Calculations on NiAgCu2Al6 [P3m1] with r²SCAN+rVV10 yield a volume per atom of 14.9 Å³/atom.

Calculations on ScIrSi [Pnma] with r2SCAN meta-GGA yield a volume per atom of 15.9 Å³/atom.

With r2SCAN meta-GGA, we obtain for LuOsPd [P3m1] a volume per atom of 17.6 Å³/atom.

Calculations on Ba2Ag8ZnHg [P-6m2] with PET-MAD-S 1.6 (machine-learned potential) yield a volume per atom of 22.9 Å³/atom.

With r2SCAN meta-GGA, we obtain for LaYMg2Au4 [R-3m] a volume per atom of 22.1 Å³/atom.

Calculations on InGa5Te3Se3 [Cm] with PET-OMat-S+D3(BJ) (machine-learned potential) yield a volume per atom of 27.9 Å³/atom.

Calculations on Cs2NiFeO4 [P21/c] with r²SCAN+U yield a volume per atom of 18.1 Å³/atom.

Calculations on In2Ni3As [R-3m] with r2SCAN meta-GGA yield a volume per atom of 14.7 Å³/atom.

Calculations on TiTa4 [R-3m] (-3.6% biaxial strain in the (0001) plane) with HISS yield a volume per atom of 17.1 Å³/atom.

With r2SCAN meta-GGA, we obtain for PrNi2Sn2 [I4/mmm] a volume per atom of 20.4 Å³/atom.

Calculations on Cs5SnP3 [Pnma] with r2SCAN meta-GGA yield a volume per atom of 40.0 Å³/atom.

Experiment gives LiTaO3 (R3c) a volume of 10.56 Å³/atom (diffraction). With r²SCAN+rVV10, we obtain for LiNbO3-type lithium tantalate a volume per atom of 10.4 Å³/atom.

Calculations on CdGe2O5 [P-1] with HSE06 hybrid DFT yield a volume per atom of 11.3 Å³/atom.

Calculations on Ce2N2Se [P-3m1] (-3% biaxial strain in the (0001) plane) with HSE06 hybrid DFT yield a volume per atom of 17.6 Å³/atom.

With r²SCAN+U, we obtain for PrMn7O12 [R-3] a volume per atom of 10.5 Å³/atom.

In experiments on KNbO3 (P4mm), the volume is 12.98 Å³/atom (diffraction). With r2SCAN meta-GGA, we obtain for rhombohedral potassium niobate [R3m] a volume per atom of 13.0 Å³/atom.

With r²SCAN+U, we obtain for BaCaFe4O7 [Cc] a volume per atom of 14.0 Å³/atom.

With DFT (PBEsol), we obtain for Fr2CuAgTiS4 [C222] (+2% uniaxial strain along [010]) a volume per atom of 26.3 Å³/atom.

With r2SCAN meta-GGA, we obtain for Sr2SbF [C2/m] a volume per atom of 28.9 Å³/atom.

Calculations on barium copper sulfur fluoride [P4/nmm] with r²SCAN+D4 yield a volume per atom of 18.8 Å³/atom.

When TeO2 (Pbca) is measured, the volume is 15.36 Å³/atom (diffraction). Calculations on beta-tellurium dioxide with r²SCAN+rVV10 yield a volume per atom of 15.3 Å³/atom.

With r2SCAN meta-GGA, we obtain for CaMgAu2 [P4/mmm] a volume per atom of 20.5 Å³/atom.

With SevenNet-l3i5 (machine-learned potential), we obtain for CdZnAlIn3O8 [R3m] a volume per atom of 13.1 Å³/atom.

Calculations on Hf2ZrCrN2 [Amm2] with r2SCAN meta-GGA yield a volume per atom of 14.3 Å³/atom.

Calculations on Hf2Pt2GaBi [P-4m2] with r2SCAN meta-GGA yield a volume per atom of 20.9 Å³/atom.

With PET-OMAD-S (machine-learned potential), we obtain for MgZnSeTe [R3m] a volume per atom of 27.3 Å³/atom.

Calculations on Sr2BeP2 [Cmc2_1] with r2SCAN meta-GGA yield a volume per atom of 24.8 Å³/atom.

With PET-OMAD-S (machine-learned potential), we obtain for PdGaCl6 [P-1] a volume per atom of 21.0 Å³/atom.

Calculations on Y2Rh2In [Immm] with HISS yield a volume per atom of 21.1 Å³/atom.

Calculations on cesium calcium iodide [Cmcm] with HSE06 hybrid DFT yield a volume per atom of 45.6 Å³/atom.

Calculations on LaCoSb3 [Pbcm] with r2SCAN meta-GGA yield a volume per atom of 24.7 Å³/atom.

With r²SCAN+rVV10, we obtain for CsK2OCl [P4/mmm] a volume per atom of 30.1 Å³/atom.